DFT results

compound  symmetry  system  method  mean atomic volume [Å³/atom]  experimental value
Hf2SnC MAX phase  P63/mmc  -  r2SCAN meta-GGA  17.3  -
La$_2$Ni$_3$Sb$_4$  P-4m2  -  r2SCAN meta-GGA  22.5  -
La$_2$Rh$_2$Al  C2/c  -  r2SCAN meta-GGA  22.3  -
Th5Sc3  P4/mmm  -  r2SCAN meta-GGA  29.6  -
SrRuSn$_4$  I4/mcm  -  r2SCAN meta-GGA  26.8  -
yttrium chloride  C2/m  -  DFT (PBE)  36.1  volume 31.05 Å³/atom (diffraction)
MgPb$_2$SSe$_2$  P-3m1  -  PET-OMAD-S (machine-learned potential)  24.8  -
CuTlS$_2$  P-4m2  -  r2SCAN meta-GGA  22.3  CuTlS2 (I-42d): volume 21.87 Å³/atom (diffraction)
In3Al2P2As3  R3m  -1% biaxial strain in the (0001) plane  DFT (PBEsol)  24.5  -
cristobalite-type germanium dioxide  P4$_1$2$_1$2  -1% uniaxial strain along [100]  HSE06 hybrid DFT  15.5  unstrained GeO2 (P42/mnm): volume 9.26 Å³/atom (diffraction)
Nb$_4$W$_3$Mo$_2$  P-3m1  -  r2SCAN meta-GGA  16.7  -
BaBiS2F  P4/nmm  -  HSE06+D3  23.7  -